First-principles data

Sc6RuSe2 [P-62m], at 3 GPa
functional: PET-OMat-S (machine-learned potential)
average volume per atom: 19.5 Å3/atom

Zr2GeSiSe2 [P-4m2]
functional: DFT (r2SCAN)
average volume per atom: 18.9 Å3/atom

CsRbPdGe2 [P4_2/mcm]
functional: r²SCAN+rVV10
average volume per atom: 35.4 Å3/atom

HfTaGa [Fmmm]
functional: MACE-MPA-0 (machine-learned potential)
average volume per atom: 17.9 Å3/atom

Mg4HgS5 [Cmc21]
functional: hybrid DFT (HSE06)
average volume per atom: 23.3 Å3/atom

CsRb2InI4 [P2/m]
functional: r²SCAN+rVV10
average volume per atom: 48.8 Å3/atom

Zn2GaMoO5 [R3m]
functional: r²SCAN+U
average volume per atom: 11.5 Å3/atom

Cs2NaSb [P6_3/mmc]
functional: r²SCAN+rVV10
average volume per atom: 44.4 Å3/atom

Y5ScSe3S3 [Cm]
functional: PET-OMat-S (machine-learned potential)
average volume per atom: 22.2 Å3/atom

Mg3WRh4 [I4/mmm]
functional: DFT (r2SCAN)
average volume per atom: 14.7 Å3/atom

dicobalt nitride (Co2N) [P-31m]
functional: DFT (r2SCAN)
average volume per atom: 9.0 Å3/atom
lab value: Co2N (Pnnm): volume 9.52 Å³/atom (diffraction)

KBaPdH3 [P6_3/mmc]
functional: DFT (r2SCAN)
average volume per atom: 18.5 Å3/atom

ScOsGe [P-62m]
functional: DFT (r2SCAN)
average volume per atom: 16.1 Å3/atom

Cs2Rb2KSb2As2 [C2/m]
functional: r²SCAN+rVV10
average volume per atom: 39.6 Å3/atom

Mg2Ge2SbP3 [C2]
functional: DFT (r2SCAN)
average volume per atom: 24.1 Å3/atom

LiAlTi2O6 [Pmm2]
functional: DFT (PBEsol)
average volume per atom: 13.1 Å3/atom

Sr2Ir2ZnGa [Ibam]
functional: DFT (r2SCAN)
average volume per atom: 22.4 Å3/atom

Sn2Ge5Si [P3m1]
functional: PET-OMat-S (machine-learned potential)
average volume per atom: 26.5 Å3/atom

Cu2SbTe [P-6m2]
functional: MACE-MPA-0 (machine-learned potential)
average volume per atom: 20.6 Å3/atom

Pb2HfTiO6 [P4/mmm]
functional: WC
average volume per atom: 13.1 Å3/atom

rock-salt scandium monophosphide
functional: MS-B86bl
average volume per atom: 19.1 Å3/atom
lab value: volume 18.74 Å³/atom (diffraction)

Li5H4F [R-3m]
functional: vdW-DF2
average volume per atom: 8.2 Å3/atom

GeAs2Se5 [P-421m], no spin
functional: r²SCAN+rVV10
average volume per atom: 28.6 Å3/atom

τ-boride Hf2Co21B6
functional: DFT (r2SCAN)
average volume per atom: 10.1 Å3/atom